compound, space group, system, expt., theory, remark, result
triclinic LiPdO₂, P1̄, -, -, r²SCAN, -, hull distance 94 meV/atom; crystal binding energy relative to isolated atoms 3.99 eV atom⁻¹; mass per unit volume 5.80 g cm⁻³
triclinic As₂Se₃, P1̄, "selenium-site fluorine (FSe), most favourable growth environment for this defect, position 2i, (x, y, z) = (0.32, 0.78, 0.89)", -, r2SCAN+rVV10 with HSE06 band edges, -, defect formation enthalpy with the Fermi energy at midgap 1.01 eV
orthorhombic Rb₂LiAsO₄, Cmc2₁, -, -, r²SCAN, -, clamped-ion dielectric permittivity ε(∞) 2.56; ionic dielectric constant 4.61; refractive index 1.60; double refraction 0.007; sub-bandgap reflectance 0.053; electronic polarizability volume 10.9 Å³ per formula unit
rhombohedral Y₃ZrS₆, R3̄, -, -, r²SCAN, -, PDOS(EF) of yttrium 4d orbitals per eV per atom of Y 0.074; PDOS(EF) of zirconium 4d orbitals per eV per atom of Zr 0.54; PDOS(EF) of sulfur 3p orbitals per eV per atom of S 0.018
monoclinic Ca₂MgN₂, P2₁/c, at 300 kelvin, -, r²SCAN, -, lattice contribution to the thermal conductivity along a within one grain of size 100 nm 3.7 W/(m K); lattice thermal conductivity κL of an individual 100 nm crystallite along the b axis 4.5 W/(m K); c-axis lattice thermal conductivity of a single 100 nm grain 4.8 W/(m K)
"crystalline WZrC₂ gate electrode on ZrO₂, with 7 interfacial O atoms per nm²", -, -, -, r2SCAN with HSE06 band edges, a learned potential made the glass; doubtful, p-type Schottky barrier 3.813 eV
orthorhombic MgMn₂O₄, Imma, -, -, r2SCAN+U, -, C11 287 GPa; C12 89.5 GPa; C13 120 GPa; C22 244 GPa; C23 143 GPa; C33 222 GPa
orthorhombic Sr₂Au₂Sn₃, Cmcm, -, -, r²SCAN, -, ε′(633 nm) 3.4; ε2 at 633 nm 21
GdO(IO3), Pca21, -, -, r2SCAN+rVV10, -, modulus of the iodine nuclear quadrupole coupling e²Qq/h 948 MHz; highest I NQR frequency 283 MHz
hexagonal HoIrSn, P6̄2m, -, -, r²SCAN, -, Bader partial charge averaged over Ho sites 1.62 e; Bader partial charge averaged over Ir sites -1.74 e; Bader partial charge averaged over Sn sites 0.12 e
rhombohedral TlBa₃US₆, R3̄c, at 600 kelvin, -, r2SCAN+rVV10, -, frequency at which the normalised accumulated lattice thermal conductivity for 100 nm crystallites reaches 50% 33 cm⁻¹; frequency at which the normalised accumulated lattice thermal conductivity for 100 nm crystallites reaches 90% 160 cm⁻¹
"AlN/Ga₀.₅₆₂₅Al₀.₄₃₇₅N heterojunction, pseudomorphic on AlN(0001)", -, -, -, HSE06+SOC, this method failed a lab check: barrier for holes, VBO (first layer relative to the second layer) -0.477 eV
rhombohedral Sc₆MoO₁₂, R3̄, at 300 kelvin, -, r²SCAN, -, phonon frequency below which 50% of the heat is carried 70 cm⁻¹; phonon frequency below which 90% of the heat is carried 230 cm⁻¹
La4BiSb2Se, P2/m, -, -, r2SCAN+rVV10, -, average interband ε₂ between 800 and 2500 nm 1.8
ferroelectric orthorhombic ZrO₂, -, free carriers (electrons), -, HSE06+SOC, -, thermoelectric power at 900 K and a carrier density of 1e+18 cm⁻³ -852 μV K⁻¹; thermoelectric power at 900 K and a carrier density of 1e+19 cm⁻³ -654 μV K⁻¹; thermoelectric power at 900 K and a carrier density of 1e+20 cm⁻³ -456 μV K⁻¹; thermoelectric power at 900 K and a carrier density of 1e+21 cm⁻³ -258 μV K⁻¹
trigonal Ba₃CdTa₂O₉, P3̄m1, "oxygen-site fluorine (FO), most favourable growth environment for this defect, position 6i, (x, y, z) = (0.18, 0.82, 0.69)", -, r2SCAN with HSE06 band edges, further charges may be stable, formation energy E_f of the defect with charge +1 for a Fermi level at the top of the valence band -2.57 eV
monoclinic Ca₂Pt₆P, C2/m, -, -, r²SCAN, -, Fermi-level density of states g(EF) in the presence of SOC 0.42 per eV per atom; cohesive energy including spin-orbit coupling 5.07 eV atom⁻¹
Rb4IO6, R-3c, -, -, r²SCAN, -, magnetization M 0.09 μ_B/atom
monoclinic RbPaOS₂, P2₁/m, -, -, r2SCAN+rVV10, -, "effective hole mass 7° away from the [101] direction 2.5 m₀; b-axis hole mass mh,b 3.6 m₀; effective hole mass 15° away from the [101̄] direction 15 m₀"
TiMnAl, Amm2, -, -, r²SCAN, -, ρλ figure of merit along the worst transport axis 26.6 ×10⁻¹⁶ Ω m²; degree of spin polarization of the current 31 %
orthorhombic La₃PuO₈, Cmcm, -, -, r²SCAN, -, me* 24.00 m₀
YO2, I41/amd, -, -, MACE-MPA-0 (machine-learned potential), -, ΔEf -2.72 eV atom⁻¹
triclinic Mn₃Sb₅O₉I₃, P1̄, -, -, r2SCAN+U+rVV10, -, hull distance 0.0 meV/atom; mass per unit volume 5.34 g cm⁻³; formation energy with SOC -1.460 eV atom⁻¹
tetragonal Ni₄Cu₃Si, I4/mmm, -, -, r²SCAN, -, Bader partial charge averaged over Ni sites -0.14 e; Bader partial charge averaged over Cu sites 0.04 e; Bader partial charge averaged over Si sites 0.43 e
NiAs-type MnBi, -, -, -, r²SCAN, -, "plasma frequency 5.19 eV; RMS Fermi velocity 8.17 ×10⁵ m/s; ρλ 16.7 ×10⁻¹⁶ Ω m²; ωp,min 5.17 eV; largest intraband plasma frequency 5.23 eV; ρ0λ along the best axis 15.7 ×10⁻¹⁶ Ω m²"
langasite-type Ba₃Ga₃NbSi₂O₁₄, -, free carriers (electrons), -, HSE06+SOC, -, thermoelectric power at 300 K and a carrier density of 1e+18 cm⁻³ -590 μV K⁻¹; thermoelectric power at 300 K and a carrier density of 1e+19 cm⁻³ -394 μV K⁻¹; thermoelectric power at 300 K and a carrier density of 1e+20 cm⁻³ -212 μV K⁻¹; thermoelectric power at 300 K and a carrier density of 1e+21 cm⁻³ -63 μV K⁻¹
R-3m MgCN2(11-20) on Pmc21 AlInN2(010) [wurtzite (10-10)], -, -, -, r2SCAN+rVV10 with HSE06 band edges, -, VBO (film relative to the substrate) -0.77 eV; CBO (film relative to the substrate) 1.74 eV
W2Fe3P, P63/mmc, "gap: HSE06, wavelength: 365, period: 100, width: 30, height: 150", -, "PBEsol, with independent particles", -, Re(ñ) of the film at 365 nm 3.33; k_film(365 nm) 3.33
tetragonal SrAg₂F₈, I422, free carriers (electrons), -, r2SCAN+SOC, -, (S²σ/τ)_max at T = 300 K 10 ×10¹⁰ W/(m K² s); (S²σ/τ)_max at T = 600 K 11 ×10¹⁰ W/(m K² s); (S²σ/τ)_max at T = 900 K 9.0 ×10¹⁰ W/(m K² s)
orthorhombic Rb₄OSe, Fddd, -, -, r2SCAN+rVV10, -, electron mass parallel to the a-axis 0.33 m₀; me*[001] 0.33 m₀; electron effective mass along [010] 0.36 m₀
orthorhombic RbSb, P2₁2₁2₁, -, "formation enthalpy = -100 kJ/mol (298.15 K, National Bureau of Standards selected value)", MS2, -, ΔEf -0.44 eV atom⁻¹
YNb2N4, Cmcm, -, -, r²SCAN, "metallic, and in good metals electrons carry most of the heat", K/μ 1.65; compressional wave velocity 8.29 km/s; speed of sound (transverse waves) 4.80 km/s; average acoustic velocity 5.33 km/s; characteristic Debye temperature Θ 698 K; glass limit of κ_lat 1.9 W/(m K)